trigonal S₁₀V₄Zr in P3̄m1, -3% biaxial strain in the (0001) plane by r²SCAN+rVV10 → average volume per atom 17.8 Å^3/atom
orthorhombic N₂SiTi₄ in Cmcm by r2SCAN meta-GGA → average volume per atom 12.1 Å^3/atom
tetragonal ordered CdSe₀.₅Te₀.₅ in P4̄m2 by PET-MAD-S 1.6 (machine-learned potential) → average volume per atom 32.0 Å^3/atom
Y2ZnMnO6 in C2/m, spins alternating (001) planes by DFT (PBEsol) → average volume per atom 10.9 Å^3/atom
cubic Ag₂GeLi in Fm3̄m by r2SCAN meta-GGA → average volume per atom 16.1 Å^3/atom; vs expt.: volume = 15.82 Å³/atom (diffraction)
trigonal AlGa₃SSe₃ in P3m1 by rev-vdW-DF2 → average volume per atom 24.1 Å^3/atom
Ti4CrMn5 in P4/mmm by r2SCAN meta-GGA → average volume per atom 13.9 Å^3/atom
trigonal Be₄Se₅TeZn₂ in P3m1, +0.5% biaxial strain in the (0001) plane by PET-OMAD-S (machine-learned potential) → average volume per atom 19.7 Å^3/atom
triclinic C₂₈H₂₈MnN₆O₁₂ in P1̄ by r²SCAN+rVV10 → average volume per atom 9.2 Å^3/atom
orthorhombic Cl₇CsCu₄ in Pmn2₁ by r²SCAN+U+rVV10 → average volume per atom 23.7 Å^3/atom
cubic La₄Rh₃ in I4̄3d by r2SCAN meta-GGA → average volume per atom 25.9 Å^3/atom; vs expt.: volume = 25.70 Å³/atom (diffraction)
cubic Fe₂NTa₄ in Fd3̄m by r2SCAN meta-GGA → average volume per atom 14.0 Å^3/atom
Cs3TlPu2Cl9 in C2/m by r²SCAN+U → average volume per atom 37.0 Å^3/atom
antifluorite diberyllium boride in Fm3̄m by optB88-vdW → average volume per atom 7.9 Å^3/atom; vs expt.: volume = 8.49 Å³/atom (diffraction)
tetragonal NiTa₃W₂ in P4/mmm by r²SCAN+SOC → average volume per atom 16.0 Å^3/atom
Ba3V2O8 in R-3m, -1% biaxial strain in the (0001) plane by DFT (PBEsol) → average volume per atom 15.3 Å^3/atom; vs expt.: unstrained Ba3V2O8 (R-3m): volume = 15.88 Å³/atom (diffraction)
tetragonal In₃Pd₁₂Sn in P4/mmm by r2SCAN meta-GGA → average volume per atom 16.0 Å^3/atom
monoclinic CsAlO₂ (cesium aluminate) in P2/m by r²SCAN0 → average volume per atom 17.3 Å^3/atom; vs expt.: CsAlO2 (Fd-3m): volume = 16.60 Å³/atom (diffraction)
rhombohedral CaCu₃ in R3̄m by GAM (remark: doubtful: it relaxed to a cell whose proportions differ from the given one's by over 8%) → average volume per atom 18.8 Å^3/atom
trigonal MoNbS₈W₂ in P3m1, -2.4% uniaxial strain along [1-100] by rVV10 → average volume per atom 18.7 Å^3/atom
trigonal CaS₁₆Ti₈ in P3̄m1 by r²SCAN+rVV10 → average volume per atom 20.2 Å^3/atom
rhombohedral C₂Nb₂SiTa₂ in R3m, R3m order with 43% unlike pairs by PET-MAD-S 1.6 (machine-learned potential) → average volume per atom 13.9 Å^3/atom
trigonal Ag₂CaS₂ in P3̄m1 by r2SCAN meta-GGA → average volume per atom 20.7 Å^3/atom
Cs2Pb2I2Cl3Br in Amm2 by DFT-LDA → average volume per atom 36.6 Å^3/atom